Calculated properties

Cs2RbAlCl6 in Fm-3m, no. 225; r²SCAN+rVV10; nearest neighbours (Al–Cl): 2.33 Å; nearest neighbours (Rb–Cl): 3.04 Å; nearest neighbours (Cs–Cl): 3.81 Å
Ti3MnPd4 in P4/mmm, (110) surface, 8.7 Å film; HISS (remark: doubtful: it includes the strain energy of another functional's geometry); surface energy: 2.04 J/m2
K(HF)(H2PO4) in P2_1/c, no. 14, positive charge carriers (holes); r²SCAN+SOC (remark: The holes are so heavy that they may hop rather than move in bands, which the calculation assumes); highest power factor over relaxation time (900 K): 2.2 ×10¹⁰ W/(m K² s)
WSSe in P-6m2, no. 187, sheared by +1.2% between the [1-100] and [0001] axes; rVV10; calculated smallest direct gap: 0.785 eV; vs experiment: WSSe (alloy, P63/mmc): optical gap = 1.77 eV (1 layer, micro-photoluminescence peak)
Li3Sc(BO3)2 in P2_1/c, no. 14; r²SCAN; shear modulus: 54 GPa; Young's modulus: 137 GPa
Rb2TeI2Br4 in I4/m, no. 87; r²SCAN+rVV10; electron density of states mass: 1.4 m_e; effective density of conduction states at 300 K: 4e+19 per cm³; distance to the next conduction band: 0.87 eV; hole mass: 1.2 m_e; hole density of states mass: 1.4 m_e; effective density of valence states at 300 K: 4.1e+19 per cm³
Ti3NbIr2 in Cmmm, no. 65; r²SCAN; mean Bader basin volume (Ti): 9.7 Å³; mean Bader basin volume (Nb): 18.1 Å³; mean Bader basin volume (Ir): 22.5 Å³
cadmium gallate in P-42m, no. 111; B3LYP; lowest optical phonon at the zone centre (negative if imaginary): 93.12 cm⁻¹
Y2Co2Al in Immm, no. 71; r²SCAN; mean Bader basin volume (Y): 16.5 Å³; mean Bader basin volume (Co): 22.7 Å³; mean Bader basin volume (Al): 17.2 Å³
Au3ScO6 in P-1, no. 2, Zr_Sc defect; r²SCAN with HSE06 band edges (remark: further charges may be stable); unpaired electrons (charge +1): 0.00; unpaired electrons (charge 0): 1
BeP2N4 in P21/m; HSE06; calculated band gap: 3.99 eV
Zr2SiN4 in Fd-3m, no. 227; r²SCAN; net magnetic moment: 0.00 μB/atom
Rb2PuO3 in C2/m, no. 12; r²SCAN; effective density of valence states at 300 K: 6.1e+20 per cm³; distance to the next valence band of its spin: 0.07 eV; distance to the valence top of the other spin: 1.79 eV
L21 Ni2NbAl, (100) surface, top layer half a layer of Ni, then NbAl; r²SCAN; outer atoms move out from slab middle (Ni): -0.25 Å
LaAgIn5 in P4/mmm, no. 123; TM; formation energy: -0.30 eV/atom
TiNbV in P4/nmm, no. 129; r²SCAN; interband ε2 (3 eV): 19; interband ε2 (5 eV): 10